{"formula": "Ce3Al", "sg": "P63/mmc", "xc": "DFT (r2SCAN)", "Bader volume averaged over Ce sites [Å^3]": 26.4, "Bader volume averaged over Al sites [Å^3]": 26.6}
{"formula": "Li2AgBiI6", "sg": "R3", "xc": "r2SCAN+rVV10", "Bader volume averaged over Li sites [Å^3]": 4.2, "Bader volume averaged over Ag sites [Å^3]": 21.2, "Bader volume averaged over Bi sites [Å^3]": 24.6, "Bader volume averaged over I sites [Å^3]": 46.8}
{"formula": "La2PtSi2", "sg": "C2/m", "xc": "DFT (r2SCAN)", "unscreened plasma energy of the conduction electrons [eV]": 2.01, "unscreened plasma energy (minimum over polarisation directions) [eV]": 1.58, "lowest plasmon frequency [eV]": 13.71, "solar absorptance αs (opaque) [%]": 52, "luminous transmittance of a 10 nm thick film [%]": 30, "spectral width of the indefinite-permittivity range [eV]": 0.00}
{"formula": "Sc4MgAg", "sg": "P4/mmm", "xc": "DFT (r2SCAN)", "electric field gradient Vzz at Mg [×10²¹ V/m²]": -0.28, "magnesium electric field gradient (EFG) asymmetry parameter": 0.00, "absolute value of the nuclear quadrupole coupling constant of magnesium [MHz]": 1.33, "highest pure quadrupole resonance frequency of magnesium [MHz]": 0.400, "electric field gradient Vzz at Ag [×10²¹ V/m²]": -3.29, "silver electric field gradient (EFG) asymmetry parameter": 0.00}
{"formula": "C2H8NCl", "sg": "P21/m", "xc": "r2SCAN+rVV10", "Bader volume averaged over C sites [Å^3]": 8.8, "Bader volume averaged over H sites [Å^3]": 4.9, "Bader volume averaged over N sites [Å^3]": 12.6, "Bader volume averaged over Cl sites [Å^3]": 33.5}
{"formula": "bilayer with MoSTe on top of ZrSeS", "xc": "r2SCAN+rVV10 with HSE06 band edges", "remark": "unreliable, as it has next to no gap; this method failed a lab check: barrier for holes", "barrier height for holes going from ZrSeS to MoSTe [eV]": -1.08}
{"formula": "BiAuOTe", "sg": "P4/nmm", "xc": "r2SCAN shifted to the HSE06 gap", "calculated excess of the optical onset over the energy gap [eV]": 0.38, "photon energy hν at the 10 per micron onset of direct absorption [eV]": 1.26, "direct optical absorption coefficient α at λ = 589 nm [per μm]": 26, "maximum theoretical PV efficiency for a 0.5-micrometer-thick absorber (direct absorption only) [%]": 11.9}
{"formula": "Y2AlGe3", "sg": "Pnma", "xc": "DFT (r2SCAN)", "remark": "metallic, and in good metals electrons carry most of the heat", "Pugh's ratio B/G": 1.74, "speed of longitudinal sound waves [km s⁻¹]": 4.98, "transverse elastic wave velocity vt [km s⁻¹]": 2.84, "mean acoustic wave velocity [km s⁻¹]": 3.16, "θD [K]": 340, "minimum lattice thermal conductivity κ_min [W/(m K)]": 0.78}
{"formula": "LaUO2Cl2", "sg": "P4mm", "xc": "r2SCAN+U", "distance to the convex hull [meV/atom]": 0.0, "ρ [g/cm³]": 6.90}
{"formula": "Ga2Al3As3Sb2", "sg": "I-4m2", "case": "(100) surface, 8.3 Å film", "xc": "GAM", "remark": "doubtful: it includes the strain energy of another functional's geometry", "E_surf [J m-2]": 0.47}
{"formula": "CaC2-III(111) surface", "sg": "C2/m", "xc": "r2SCAN+rVV10", "surface ionization potential (IP) [eV]": 5.40}
{"formula": "Fd-3m YRh2(100) on P63/mmc Zr(10-10)", "xc": "r2SCAN+rVV10", "work of separation [J m-2]": 4.31, "shortest interatomic distance across the interface [Å]": 2.49, "work function of YRh2 minus that of Zr [eV]": 0.501}
{"formula": "TiAl3-type NbGa3(001)/trigonal HfS2(0001) stack", "xc": "r2SCAN+rVV10 with HSE06 band edges", "remark": "this method failed a lab check: a barrier's change between two metals on one substrate", "electron barrier height [eV]": 0.21, "hole barrier height [eV]": 1.64}
{"formula": "tetragonal Pt2Si(101)/monoclinic SrSiO3(11-1) stack", "xc": "r2SCAN+rVV10 with HSE06 band edges", "remark": "this method failed a lab check: a barrier's change between two metals on one substrate", "electron barrier height [eV]": 2.76, "hole barrier height [eV]": 3.70}
{"formula": "Ca3WO6", "sg": "R-3", "xc": "DFT (r2SCAN)", "Ca RMS displacement per axis at 298 K [Å]": 0.077, "W RMS displacement per axis at 298 K [Å]": 0.062, "O RMS displacement per axis at 298 K [Å]": 0.083}
{"formula": "Sr6Ca2Mg", "sg": "P42/mnm", "xc": "DFT (r2SCAN)", "magnetization M [Bohr magnetons per atom]": 0.04}
{"formula": "Ca2SnTe3", "sg": "P-3m1", "xc": "hybrid DFT (HSE06)", "calculated band gap Eg [eV]": 1.76}
{"formula": "Co4Ni5", "sg": "I4/m", "xc": "DFT (r2SCAN)", "magnetization M [Bohr magnetons per atom]": 1.23}
{"formula": "Mg2CdSe3", "sg": "Cc", "case": "Mg_i defect, under the most favorable growth conditions for the defect", "xc": "r2SCAN+rVV10 with HSE06 band edges", "remark": "further charges may be stable", "energy of defect formation with the Fermi level at the gap centre [eV]": 1.03}
{"formula": "Nb2RuB2", "sg": "P4/mnc", "xc": "DFT (r2SCAN)", "average phonon frequency of the Nb atoms [cm⁻¹]": 202, "average phonon frequency of the Ru atoms [cm⁻¹]": 186, "average phonon frequency of the B atoms [cm⁻¹]": 528}
{"formula": "ZnTe", "sg": "F-43m", "case": "+2.25% shear strain between [110] and [001]", "measured": "unstrained ZnTe (F-43m): band gap = 2.26 eV", "xc": "hybrid DFT (HSE06)", "calculated band gap Eg [eV]": 2.07}
{"formula": "CaScHfPt2", "sg": "I-4m2", "xc": "DFT (r2SCAN)", "CIELAB lightness": 72, "CIELAB red-green coordinate a*": -4, "b* (CIELAB color)": 7, "CIELAB chroma C*": 8}
{"formula": "NbFeNiSi2", "sg": "I-4m2", "xc": "hybrid DFT (HSE06)", "compression modulus [GPa]": 223}
{"formula": "Sc3PdAu2", "sg": "P4/mmm", "xc": "DFT (r2SCAN)", "average Bader charge of Sc [e]": 1.64, "average Bader charge of Pd [e]": -1.61, "average Bader charge of Au [e]": -1.66}
{"formula": "Cr2MnRh6", "sg": "C2/m", "xc": "DFT (r2SCAN)", "plasma frequency [eV]": 2.96, "rms electron group velocity at EF [×10⁵ m/s]": 2.34, "ρλ [×10⁻¹⁶ Ω m²]": 14.6, "lowest plasma frequency ωp [eV]": 2.45, "largest principal value of ωp [eV]": 3.51, "best-axis ρλ [×10⁻¹⁶ Ω m²]": 10.5}
{"formula": "Ca3VN3", "sg": "Cmcm", "case": "electrons", "xc": "r2SCAN+SOC", "remark": "The undoped crystal's own electrons and holes change the coefficient by 10 μV/K or more up to 10¹⁹ per cm³ at 900 K, and the second set's often at heavier doping and lower temperature too. Those values hang on the gap, and on giving electrons and holes the same relaxation time. r2SCAN usually makes a gap too narrow. HSE06 gives these bands a gap of 1.89 eV", "maximum PF/τ at 300 K with a Seebeck coefficient of at least 100 μV/K in magnitude [×10¹⁰ W/(m K² s)]": 8.2}
{"formula": "Ra2SrCaBr8", "sg": "C2/m", "case": "uniaxial strain ∥ [010]: +3%", "xc": "hybrid DFT (HSE06)", "average volume per atom [Å³/atom]": 36.9}
{"formula": "Fm-3m KF(100) on Pnma Ba3GeO(010)", "xc": "r2SCAN+rVV10 with HSE06 band edges", "barrier height for holes going from KF to Ba3GeO [eV]": -6.85, "barrier height for electrons going from Ba3GeO to KF [eV]": 0.967}
{"formula": "C7H6CuMo2N4O7", "sg": "P-1", "xc": "hybrid DFT (HSE06)", "calculated band gap Eg [eV]": 2.98}
{"formula": "VCrB2", "sg": "Amm2", "case": "at p = 10 GPa", "xc": "DFT-PBEsol", "lowest zone-centre optic mode frequency (negative when imaginary) [cm⁻¹]": 290.1}
{"formula": "double perovskite Nd2CoMnO6", "case": "T = 300 K", "xc": "r2SCAN+U", "a-axis phonon thermal conductivity κph [W/(m K)]": 6.2, "κ_lat (b axis) [W/(m K)]": 4.8, "κ_lat (c axis) [W/(m K)]": 6.6}
{"formula": "YCoGa5", "sg": "P4/mmm", "xc": "DFT (r2SCAN)", "Ga 4p electron count per atom (filled states)": 2.0, "band center ε_4p − EF of occupied Ga states [eV]": -3.68}